Simulation summary

half-Heusler BiPdY, hydrogen at an interstitial site, optimal growth conditions for forming the defect by r²SCAN with HSE06 band edges → formation energy with Fermi level in mid gap 1.39 eV
C<sub>6</sub>H<sub>4</sub>Cu<sub>2</sub>N<sub>2</sub>S<sub>2</sub> (space group Ama2, #40) by r²SCAN+rVV10 (remark: elastically unstable) → elastic constant (C44) 14.9 GPa, elastic constant (C55) 3.6 GPa, elastic constant (C66) -3.9 GPa
B<sub>3</sub>H<sub>8</sub>Na (space group Pmmn, #59) by r²SCAN+rVV10 → volume 8.4 Å³ per atom; vs measured: B3H8Na (Pmn21): volume = 8.70 Å³/atom (173 K, diffraction)
B<sub>6</sub>TaTi<sub>2</sub>V<sub>2</sub> (space group Cmmm, #65) by r²SCAN → reflectance (450 nm) 47 %, reflectance (550 nm) 51 %, reflectance (633 nm) 52 %, reflectance (650 nm) 52 %
Ba<sub>3</sub>S<sub>8</sub>V<sub>2</sub> (space group R-3m, #166), negative charge carriers (e⁻) by r²SCAN + SOC (remark: The undoped crystal's own electrons and holes change the coefficient by 10 μV/K or more up to 10¹⁸ per cm³ at 900 K, and the second set's often at heavier doping and lower temperature too. Those values hang on the gap, and on giving electrons and holes the same relaxation time. r2SCAN usually makes a gap too narrow. HSE06 gives these bands a gap of 2.12 eV) → Seebeck coefficient at 600 K (doping 1e+18 per cm³) -743 μV/K, Seebeck coefficient at 600 K (doping 1e+19 per cm³) -545 μV/K, Seebeck coefficient at 600 K (doping 1e+20 per cm³) -346 μV/K, Seebeck coefficient at 600 K (doping 1e+21 per cm³) -146 μV/K
Hf4CuGa3 (space group Pmm2) by r²SCAN → electrons per atom (filled shells, Ga 4p) 2.5, band centre from the Fermi level (filled shells, Ga 4p) -2.70 eV
PbSe (space group P63mc), (10-10) surface, ending in Se over 2 Pb, from the bulk band edges by r²SCAN+rVV10 → surface electron affinity 4.35 eV; vs measured: PbSe (Fm-3m): surface electron affinity = 4.2 eV
CdPt<sub>3</sub> (space group Pm-3m, #221), biaxial ε<sub>∥</sub> = +0.8%, (001) plane by r²SCAN → density of states within about 0.2 eV of the Fermi level 0.888 states/eV per atom, mean Fermi velocity 4.475 10⁵ m/s, energy relative to the unstrained cell 1.148 meV/atom, mean in-plane stress, positive in tension 1.359 GPa